Simulation summary

B3PW91 predicts that trigonal MgTiF$_{6}$ [P$\bar{3}$1c] has a calculated smallest direct gap of 7.176 eV. HSE06 gives tetragonal CdO [I4/m] (uniaxial strain ε = +3.6% along [100]) a calculated smallest direct gap of 1.544 eV, an energy relative to the unstrained cell of 4.684 meV/atom and a uniaxial stress, positive in tension of 2.349 GPa. When CdO (Fm-3m) is measured, the smallest direct gap is 2.22 eV (polycrystal, optical, degenerate n-type, annealed at 800 C, Burstein shifted, photocurrent spectroscopy). HSE06 gives BaCaSbBr [R-3m] a calculated smallest direct gap of 2.677 eV. HSE06 predicts that In2O3 [C2/m] (at 5 GPa) has a calculated smallest direct gap of 2.356 eV. Measurements on In2O3 (bixbyite, Ia-3) at ambient pressure find an optical gap of 3.71 eV. HSE06 predicts that orthorhombic CaMg$_{2}$Se$_{3}$ [Immm] (in the unit cell of CaMg$_{2}$S$_{3}$) has a calculated smallest direct gap of 3.803 eV. QSGW gives trigonal SrHfTeO$_{6}$ [P312] a calculated smallest direct gap of 6.602 eV. HISS gives HfO2 [P42/nmc] (-2.4% biaxial strain in the (100) plane) a calculated smallest direct gap of 7.115 eV, an energy relative to the unstrained cell of 14.51 meV/atom and a mean in-plane stress, positive in tension of -9.292 GPa. As measured, unstrained HfO2 (phase not stated) has a smallest direct gap of 5.9 eV. B3LYP predicts that tetragonal MgZnO$_{2}$ [P$\bar{4}$m2] ((001) biaxial strain, ε = -2%) has a calculated smallest direct gap of 3.853 eV. Experimentally, MgZnO2 (alloy, P63mc) has a band gap of 4.5 eV (film). HSE06+D3 gives C2H5N11O2 [P-1] (at 3 GPa) a calculated smallest direct gap of 3.084 eV. HSE06+D3(BJ) gives monoclinic NO$_{2}$ [P2$_{1}$/c] a calculated smallest direct gap of 4.228 eV. HSE06+D3 predicts that pyrophyllite dehydroxylate (Al$_{2}$Si$_{4}$O$_{11}$) has a calculated smallest direct gap of 6.152 eV and a hole mass (harmonic mean over directions) of 3.987 m_e. HSEsol predicts that rhombohedral NaYIn$_{2}$I$_{6}$ [R3] has a calculated smallest direct gap of 3.515 eV. HSE06 predicts that MgCu2SiS4 [Pmn21] (+1.5% biaxial strain in the (100) plane) has a calculated smallest direct gap of 3.022 eV, an energy relative to the unstrained cell of 2.993 meV/atom and a mean in-plane stress, positive in tension of 1.745 GPa. In the lab, unstrained MgCu2SiS4 (orthorhombic, Pmn21) shows a band gap of 3.2 eV. LDA predicts that C6H12N3OP [R3m] has a calculated smallest direct gap of 3.907 eV. HSE06 predicts that trigonal Cs$_{2}$HfF$_{6}$ [P$\bar{3}$m1] (in the unit cell of Fr$_{2}$HfF$_{6}$) has a calculated smallest direct gap of 9.331 eV. M06-SX gives tetragonal Cs$_{3}$AlF$_{6}$ [I4/m] a calculated smallest direct gap of 8.963 eV. HSE06 gives trigonal HfTiGe$_{2}$C$_{4}$ [P3m1] a calculated smallest direct gap of 2.081 eV, a shear modulus (Hill average) of 62.63 GPa, a Young's modulus (Hill average) of 167.2 GPa, an elastic constant C11 of 305.6 GPa, an elastic constant C12 of 103.8 GPa and an elastic constant C13 of 89.12 GPa. HSE06 gives tetragonal V$_{4}$Fe$_{2}$NiPtSn$_{4}$ [I$\bar{4}$] (in the unit cell of Nb$_{4}$Fe$_{2}$NiPtSn$_{4}$) a calculated smallest direct gap of 1.191 eV, an elastic constant C11 of 192.4 GPa, an elastic constant C12 of 73.23 GPa, an elastic constant C13 of 68.63 GPa, an elastic constant C33 of 200.1 GPa and an elastic constant C44 of -5.40 GPa. HSE06 predicts that Pt2Rb3KH4 [No. 115] (-1.6% axial strain in the [100] direction) has a calculated smallest direct gap of 2.852 eV. DD-r²SCANH predicts that hexagonal Fr$_{6}$Se$_{2}$IBr [P$\bar{6}$m2] ((0001) biaxial strain, ε = +1%) has a calculated smallest direct gap of 3.218 eV. r²SCAN predicts that orthorhombic Cs$_{2}$ZnSi [Cmcm] ((001) biaxial strain, ε = -3%) has a calculated smallest direct gap of 0.915 eV. HSE06 gives tetragonal In$_{4}$AsPSb$_{2}$ [I$\bar{4}$] (uniaxial strain ∥ [001]: +2%, transverse dimensions constant) a calculated smallest direct gap of 0.392 eV, an energy relative to the unstrained cell of 3.719 meV/atom and a uniaxial stress, positive in tension of 1.584 GPa. rev-vdW-DF2 predicts that monoclinic CaSnCl$_{4}$ [C2/m] (in the unit cell of CaSnBr$_{4}$) has a calculated smallest direct gap of 3.133 eV. HSE12 gives tetragonal InGa$_{2}$P$_{2}$As [I$\bar{4}$m2] (at 1.5 GPa) a calculated smallest direct gap of 2.000 eV. PBEsol predicts that monoclinic Cs$_{2}$Ti$_{2}$O$_{5}$ [C2/m] has a calculated smallest direct gap of 3.447 eV. CAM-B3LYP gives monoclinic GeZr$_{2}$O$_{6}$ [Cm] a calculated smallest direct gap of 7.694 eV. HSE06 predicts that CrVO4-type AlPO$_{4}$ has a calculated smallest direct gap of 7.411 eV. rVV10 predicts that monoclinic C$_{2}$Cl$_{6}$Zn [P2$_{1}$/c] (at 2 GPa) has a calculated smallest direct gap of 3.163 eV. r²SCAN+D4 predicts that zinc-blende GaSb [F-43m] (at 2 GPa) has a calculated smallest direct gap of 0.745 eV. Measurements on GaSb (zinc blende, F-43m) at ambient pressure find a band gap of 0.81 eV (0 K, temperature-dependent photoluminescence). HSE06 gives orthorhombic Cu$_{2}$GeSSe$_{2}$ [Cmc2$_{1}$] ((010) biaxial strain, ε = +2.4%) a calculated smallest direct gap of 0.906 eV, an energy relative to the unstrained cell of 8.964 meV/atom and a mean in-plane stress, positive in tension of 2.806 GPa. HSE06 gives tetragonal Ag$_{2}$ScBSe$_{4}$ [I$\bar{4}$] a calculated smallest direct gap of 2.730 eV and a hole mass (harmonic mean over directions) of 1.511 m_e. PBE0 gives BiPO4 [Cmcm] (at 8 GPa) a calculated smallest direct gap of 6.413 eV.